Laboratory data

composition & method & volume of the conventional unit cell [Å³] \\
\hline
C7H7NO3 (P-1, 36 atoms per cell, 150 K, diffraction) & experiment & 357.2 \\
Ba5Cd2Sb5F (Cmcm, Z = 4, 120 K, diffraction) & experiment & 1744 \\
Ce4B2N5 (C2/m, 22 atoms per cell, diffraction) & experiment & 308.1 \\
FeNi3 (Pm-3m, 4 atoms per cell, diffraction) & experiment & 44.55 \\
LiMgP (F-43m, 12 atoms per cell, experimental value quoted from Pearson's Handbook) & experiment & 218.3 \\
LiBH6C4O2F4 (P212121, 72 atoms per cell, 110 K, diffraction) & experiment & 740 \\
BBr3 (P63/m, Z = 2, diffraction) & experiment & 243.9 \\
K2Se (C1, Fm-3m, Z = 4) & experiment & 452.1 \\